With r2SCAN+rVV10, we obtain for K₂PbSnBr₂Cl₄ in P2₁/c an atomic volume of 32 Å³ per atom. Calculations on KTlO₂ in R3̄m with r²SCAN yield an atomic volume of 16 Å³ per atom. Calculations on PdIn in Pm-3m (-2% biaxial strain in the (111) plane) with r²SCAN yield an atomic volume of 17 Å³ per atom. With r²SCAN, we obtain for Au₂Ga₅ in C2/c an atomic volume of 18 Å³ per atom. With r²SCAN, we obtain for Ta₂Mo₁₁As₄ in C2/m an atomic volume of 17 Å³ per atom. Calculations on Na₂Ni₂RuO₆ in C2/m with r2SCAN+U yield an atomic volume of 11 Å³ per atom. With SevenNet-l3i5 (machine-learned potential), we obtain for BiGa₂AlN₄ in I4̄ an atomic volume of 13 Å³ per atom. With CHGNet 0.3.0 (machine-learned potential), we obtain for K2NiF4-type Sr₂MoO₄ an atomic volume of 15 Å³ per atom. Calculations on La₂Au₄Al₃ in Cmce with r²SCAN yield an atomic volume of 21 Å³ per atom. Calculations on anti-ThCr2Si2-type Dy₂BiO₂ (at 2.5 GPa) with MACE-MPA-0 (machine-learned potential) yield an atomic volume of 20 Å³ per atom. Calculations on C3H6NSb in C2/c (at 2 GPa) with r2SCAN+D3(BJ) yield an atomic volume of 10 Å³ per atom. Measurements on C3H6NSb (C2/c) at ambient pressure find a volume of 12.48 Å³/atom (173 K, diffraction). With r2SCANh, we obtain for AuGaTe₂ in I4̄2m an atomic volume of 32 Å³ per atom. Calculations on Fe₂PdBr₆Cl₂ in P3̄ with r2SCAN+U+rVV10 yield an atomic volume of 30 Å³ per atom. Calculations on Bi₂Ge₂O₇ in C2/m (at 12 GPa) with PBEsol yield an atomic volume of 12 Å³ per atom. With r²SCAN, we obtain for a disordered solid solution of Ga₀.₉₃₈Mo₀.₀₆₂P in F4̄3m an atomic volume of 20 Å³ per atom. With HSE06, we obtain for Rb2ZrClBr5 in I4mm an atomic volume of 35 Å³ per atom. With r²SCAN, we obtain for NbVO₅ in Pmn2₁ an atomic volume of 13 Å³ per atom. With HISS, we obtain for Zn2Si in R-3m an atomic volume of 16 Å³ per atom. Calculations on Sr₂MnRuO₆ in I4/m with r2SCAN+U yield an atomic volume of 12 Å³ per atom. Calculations on Na2TeSOF4 in Cm with SevenNet-l3i5+D3(BJ) (machine-learned potential) yield an atomic volume of 17 Å³ per atom. Calculations on MnIr₂ in Cm with r²SCAN yield an atomic volume of 14 Å³ per atom. Calculations on BiGe₄Te₅ in Immm with r2SCAN+rVV10 yield an atomic volume of 28 Å³ per atom. With r2SCAN+rVV10, we obtain for Ni₂ZrS₄ in P4₁22 an atomic volume of 18 Å³ per atom. With r²SCAN, we obtain for MnCo in Pmma (remark: doubtful) an atomic volume of 12 Å³ per atom.